| formula | symmetry | case | theory | remark | result | observed |
|---|---|---|---|---|---|---|
| ZrO2 | P42/nmc | Rh substituting for Zr, 1 in 16 | HSE06 | - | computed maximum bandgap in the neighbourhood of the Fermi energy 2.398 eV; computed ε(lowest unoccupied) − ε(highest occupied) 2.398 eV; total spin magnetic moment of the cell 1 μ_B; highest spin magnetic moment among all atomic sites 0.640 μ_B | undoped ZrO2 (tetragonal, P42/nmc): band gap = 5.78 eV (direct) |
| Lu₂O₅Si | P2₁/c | gallium-on-silicon substitution, substitution level 1/4 | HSE06 | - | computed maximum bandgap in the neighbourhood of the Fermi energy 3.829 eV; computed ε(lowest unoccupied) − ε(highest occupied) 1.965 eV; total spin magnetic moment of the cell 1 μ_B; highest spin magnetic moment among all atomic sites 0.562 μ_B | undoped Lu2O5Si (C2/c): optical gap = 6.6 eV (8 K) |
| Pb8Se3Te5 | Pmm2 | neutral Se vacancy (site 3 of 3), 32-atom cell | GGA-PBEsol | - | computed maximum bandgap in the neighbourhood of the Fermi energy 0.223 eV | - |
| Cs₂NaCeCl₆ (cesium sodium cerium chloride) | Fm3̄m | - | r2SCAN0 | doubtful | computed maximum bandgap in the neighbourhood of the Fermi energy 5.978 eV | Cs2NaCeCl6 (Fm-3m): optical gap = 3.52 eV (nanostructure, UV-vis absorption) |
| Sc₆IrO₁₂ (scandium iridium oxide) | R3̄ | neutral iridium-on-scandium antisite defect, supercell size: 38 atoms | HSE06 | - | computed maximum bandgap in the neighbourhood of the Fermi energy 1.361 eV; computed ε(lowest unoccupied) − ε(highest occupied) 0.896 eV; total spin magnetic moment of the cell 4 μ_B; highest spin magnetic moment among all atomic sites 1.331 μ_B | - |
| Al6N2P3As | Cm | - | DD-r2SCANH | - | computed maximum bandgap in the neighbourhood of the Fermi energy 1.720 eV; computed ε(lowest unoccupied) − ε(highest occupied) 1.720 eV | - |
| CsMg4Bi3 | P4/mmm | neutral O interstitial, 32-atom cell | HISS | - | computed maximum bandgap in the neighbourhood of the Fermi energy 0.725 eV; computed ε(lowest unoccupied) − ε(highest occupied) 0.725 eV | - |
| Sc₂InN₃ (scandium indium nitride) | Pmmm | neutral scandium vacancy (site 2 of 3), supercell size: 48 atoms | HSE06 | doubtful: the moment doesn't fit the electron count, so bands are partly filled on this k-mesh | computed maximum bandgap in the neighbourhood of the Fermi energy 1.717 eV; computed ε(lowest unoccupied) − ε(highest occupied) 0.000 eV; total spin magnetic moment of the cell 2 μ_B; highest spin magnetic moment among all atomic sites 0.426 μ_B | - |
| CrO₅P | Cc | molybdenum-on-chromium substitution, substitution level 1/4 | HSE06 | - | computed maximum bandgap in the neighbourhood of the Fermi energy 2.181 eV; computed ε(lowest unoccupied) − ε(highest occupied) 2.181 eV; total spin magnetic moment of the cell 4 μ_B; highest spin magnetic moment among all atomic sites 1.666 μ_B | - |
| LiHZnCO4 | Pmn21 | - | HSE06 | - | computed maximum bandgap in the neighbourhood of the Fermi energy 5.819 eV; computed ε(lowest unoccupied) − ε(highest occupied) 5.819 eV | - |
| K₂AgCoH₆ (potassium silver cobalt hydride) | P3̄m1 | neutral interstitial cobalt, supercell size: 30 atoms | DD-RSH-CAM | - | computed maximum bandgap in the neighbourhood of the Fermi energy 2.133 eV; computed ε(lowest unoccupied) − ε(highest occupied) 2.133 eV; total spin magnetic moment of the cell 3 μ_B; highest spin magnetic moment among all atomic sites 1.508 μ_B | - |
| NaSr2RuO6 | P21/c | neutral Na-on-Ru antisite, 40-atom cell | HSE06 | - | computed maximum bandgap in the neighbourhood of the Fermi energy 0.514 eV; computed ε(lowest unoccupied) − ε(highest occupied) 0.514 eV; total spin magnetic moment of the cell 3 μ_B; highest spin magnetic moment among all atomic sites 0.777 μ_B | - |
| Cu₃Nb₂O₈ (copper niobium oxide) | P1̄ | calcium-on-copper substitution (site 1 of 2), substitution level 1/6 | r²SCAN | not the ground state | computed maximum bandgap in the neighbourhood of the Fermi energy 1.407 eV; computed ε(lowest unoccupied) − ε(highest occupied) 0.730 eV | Cu3Nb2O8 (P-1): band gap = 2.5 eV (film, 145 nm, 295 K, UV-vis absorption edge) |
| Ba3V4O13 | C2/c | H substituting for O (site 1 of 7), 1 in 26 | HSE06 | - | computed maximum bandgap in the neighbourhood of the Fermi energy 2.475 eV; computed ε(lowest unoccupied) − ε(highest occupied) 2.018 eV; total spin magnetic moment of the cell 1 μ_B; highest spin magnetic moment among all atomic sites 0.387 μ_B | - |
| MoSe₅Te₃W₃ | P1 | chlorine-on-tellurium substitution (next to 3 W), substitution level 1/12 | HSE06 | - | computed maximum bandgap in the neighbourhood of the Fermi energy 1.202 eV; computed ε(lowest unoccupied) − ε(highest occupied) 0.000 eV | - |
| CsHf₂Br₉ (cesium hafnium bromide) | P2/c | chlorine-on-bromine substitution (site 1 of 5), x_Cl = 5.56% | r2SCAN0 | - | computed maximum bandgap in the neighbourhood of the Fermi energy 5.272 eV; computed ε(lowest unoccupied) − ε(highest occupied) 5.272 eV | - |
| Ge₂S₃Se | Cm | arsenic-on-selenium substitution, substitution level 1/6 | HISS | - | computed maximum bandgap in the neighbourhood of the Fermi energy 2.425 eV; computed ε(lowest unoccupied) − ε(highest occupied) 2.425 eV; total spin magnetic moment of the cell 1 μ_B; highest spin magnetic moment among all atomic sites 0.470 μ_B | - |
| ZrSnS₄ (zirconium tin sulfide) | - | free-standing 2D crystal | HSE06 | - | computed maximum bandgap in the neighbourhood of the Fermi energy 2.195 eV; computed ε(lowest unoccupied) − ε(highest occupied) 2.195 eV | - |
| AsBa₂NZn | P2₁/m | indium-on-zinc substitution, substitution level 1/8 | HSE06 | - | computed maximum bandgap in the neighbourhood of the Fermi energy 1.040 eV; computed ε(lowest unoccupied) − ε(highest occupied) 0.000 eV | - |
| GaAl6NP6 | Cm | Si substituting for P (site 5 of 6), 1 in 18 | SG4 | - | computed maximum bandgap in the neighbourhood of the Fermi energy 0.266 eV; computed ε(lowest unoccupied) − ε(highest occupied) 0.000 eV | - |
| CuH₂O₅Se | P1̄ | neutral fluorine at an interstitial site, supercell size: 36 atoms | r2SCANh | doubtful | computed maximum bandgap in the neighbourhood of the Fermi energy 0.893 eV | - |
| In5Al2As7 | I-4m2 | - | LC-ωPBE | - | computed maximum bandgap in the neighbourhood of the Fermi energy 5.214 eV; computed ε(lowest unoccupied) − ε(highest occupied) 5.214 eV | - |
| Al₂MoO₆ (aluminum molybdenum oxide) | P4₂/mnm | - | HSE06 | - | computed maximum bandgap in the neighbourhood of the Fermi energy 2.317 eV; computed ε(lowest unoccupied) − ε(highest occupied) 2.317 eV | - |
| wolframite-type MgMoO₄ | - | palladium-on-molybdenum substitution, substitution level 1/4 | SCAN+rVV10 | doubtful | computed maximum bandgap in the neighbourhood of the Fermi energy 1.341 eV | MgMoO4 (C2/m): optical gap = 4.97 eV (the energy at which the edge's Urbach tails converge, from 100 to 500 K, by optical absorption, on a single crystal) |